Simulation summary

formula; symmetry; case; functional; remark; result; observed
ZrMnAl; Amm2; -; DFT (r2SCAN); -; "elastic constant (C11) 216 GPa; elastic constant (C12) 36.6 GPa; elastic constant (C13) 50.2 GPa; elastic constant (C22) 216 GPa; elastic constant (C23) 33.7 GPa; elastic constant (C33) 206 GPa"; -
hexagonal BaLaNi₄Si₂; P6̄m2; -; DFT (r2SCAN); -; "states at the Fermi level per eV per atom of its element (Ba 5d) 0.59; states at the Fermi level per eV per atom of its element (La 5d) 0.72; states at the Fermi level per eV per atom of its element (La 4f) 0.064; states at the Fermi level per eV per atom of its element (Ni 3d) 0.57; states at the Fermi level per eV per atom of its element (Si 3p) 0.42"; -
CsCl-type LaAg; -; -; DFT (r2SCAN); -; bulk modulus 55 GPa; bulk modulus = 48.9 GPa (270 K, from measured elastic constants)
ScB₂(0001)/ilmenite-type CaSnO₃(0001) interface; -; -; r2SCAN+rVV10; this method failed a lab check: work of separation; work of separation 4.24 J/m²; -
orthorhombic Zr₂CoIr₃In₂; C222; -; DFT (r2SCAN); -; lowest optical phonon at the zone centre (negative if imaginary) 48.58 cm⁻¹; -
tetragonal Sr₂CuO₂(CO₃); I4̄2m; -; r2SCAN+U; -; formation energy -2.28 eV/atom; -
C13H19ClO3; P21; -; r2SCAN+rVV10; -; "energy above hull 172 meV/atom; cohesive energy 4.54 eV/atom; density 1.43 g/cm³"; -
orthorhombic Hf₂PdP; Cmcm; -; SevenNet-l3i5 (machine-learned potential); without LO-TO splitting; highest zone-center phonon frequency 393 cm-1; -
YSc3O6; P21/m; interstitial O; r2SCAN with HSE06 band edges; further charges may be stable; "zero phonon line (electron capture at charge -1) 2.40 eV; relaxation energy (electron capture at charge -1) 1.45 eV; mean phonon energy (electron capture at charge -1) 63 meV; lower bound on the Huang Rhys factor (electron capture at charge -1) 23.2; classical barrier to nonradiative capture (electron capture at charge -1) 0.15 eV; emission peak if radiative (electron capture at charge -1) 0.94 eV"; -
rhombohedral LaBiFe₂O₆; R3; -; r2SCAN+U; without LO-TO splitting; highest zone-center phonon frequency 671 cm-1; -
monoclinic Li₃YMn₂Zr₂N₆(101̄) surface; Cm; -; DFT (r2SCAN); may be polar; surface energy 1.03 J/m2; -
trigonal Ca₂SeBr₂; P3̄m1; -; DFT (r2SCAN); -; net magnetic moment 0.00 μB/atom; -
orthorhombic Sr₂CeZnS₅; Cmc2₁; -; hybrid DFT (HSE06); -; theoretical band gap 1.83 eV; -
monoclinic Bi₂MnSe₄; C2/m; -; r2SCAN+rVV10; -; "mean Bader charge (Bi) 1.14 e; mean Bader charge (Mn) 1.18 e; mean Bader charge (Se) -0.86 e"; -
rhombohedral InSe; R3m; -; r2SCAN with independent particles and HSE06's gap, at long wavelengths; -; "long-wave birefringence by independent particles 0.207; long-wave refractive index by independent particles 2.79"; -
tetragonal Tl₂MoCl₆; I4/mmm; -; r2SCAN+U+rVV10; -; "field gradient Vzz (Tl) 3.05 ×10²¹ V/m²; field gradient's asymmetry (Tl) 0.00; field gradient Vzz (Mo) -13.7 ×10²¹ V/m²; field gradient's asymmetry (Mo) 0.00; quadrupole coupling size (Mo) 7.27 MHz; highest NQR line (Mo) 2.18 MHz"; -
orthorhombic Mg₅Pd₂Pt; Pbam; -; DFT (r2SCAN); -; "absorption of a small sphere in water (400 to 700 nm) 26 μm²/μm³; absorption of a small sphere in water (700 to 1350 nm) 2.6 μm²/μm³"; -
tetragonal Nb₂MoNi; P4/mmm; -; DFT (PBEsol); -; density of states within about 0.2 eV of the Fermi level 0.961 states/eV per atom; -
tetragonal LaRhPdSbAs; P4/nmm; -; DFT (r2SCAN); -; "permittivity at 633 nm (ε1) 2.0; permittivity at 633 nm (ε2) 11"; -
cubic Y₂AuMg; Fm3̄m; (111)-plane biaxial strain: +2%; DFT (r2SCAN); -; "density of states within about 0.2 eV of the Fermi level 0.697 states/eV per atom; mean Fermi velocity 4.200 10⁵ m/s; energy relative to the unstrained cell 7.752 meV/atom; mean in-plane stress, positive in tension 2.451 GPa"; -
rhombohedral SrCaO₂; R3̄m; T/K = 600; DFT (r2SCAN); -; "frequency below which heat is carried in 100 nm grains (50%) 104 cm-1; frequency below which heat is carried in 100 nm grains (90%) 287 cm-1"; -
glassy In₀.₁₄₂₉Ga₀.₁₄₂₉Zn₀.₁₄₂₉O₀.₅₇₁₄; -; point defect Va_Ga; hybrid DFT (HSE06); "this method failed its lab check; a learned potential made the glass"; "standard deviation over sites of the transition level above valence band (-1/-2) 0.16 eV; standard deviation over sites of the transition level above valence band (-2/-3) 0.20 eV; standard deviation over sites of the transition level above valence band (-1/-3) 0.10 eV"; -
cubic Cu₃AuTe₂; I4₁32; -; r2SCAN+rVV10; -; formation energy 0.09 eV/atom; -
orthorhombic Y₂Mo₃O₁₂; Pba2; point defect Va_O, 4c site (0.01, 0.37, 0.43), most favorable growth conditions for this defect; r2SCAN with HSE06 band edges; further charges may be stable; formation energy with Fermi level in mid gap 0.94 eV; -
K3PaU2As6; C2/m; -; r2SCAN+rVV10; -; largest spin moment within a sphere 1.65 μB; -
monoclinic Cs₂LiInI₄; P2/m; -; PET-OMat-S+D3(BJ) (machine-learned potential); -; formation energy -1.37 eV/atom; -
Pd₃S(111)/YCu₅(101̄0) interface; -; -; r2SCAN+rVV10; -; "work of separation 3.88 J/m²; shortest distance across 2.45 Å; contact potential 1.24 eV"; -
trigonal Ti₂W₇; P3̄m1; -; DFT (r2SCAN); -; bulk modulus 265 GPa; -
cubic Mg₃HgTe₄; P4̄3m; -; GW (G₀W₀@r2SCAN); -; theoretical band gap 2.49 eV; -
triclinic Li₇P₃S₁₁; P1̄; -; hybrid DFT (HSE06); -; theoretical band gap 3.71 eV; -
rock-salt NpS; -; +2.4% biaxial strain in (001), no Poisson relaxation; HSE12s; -; theoretical band gap 0.00 eV; -
Ti4O3F9; C2; -; r2SCAN+U; -; effective density of valence states at 300 K 1.1e+20 per cm³; -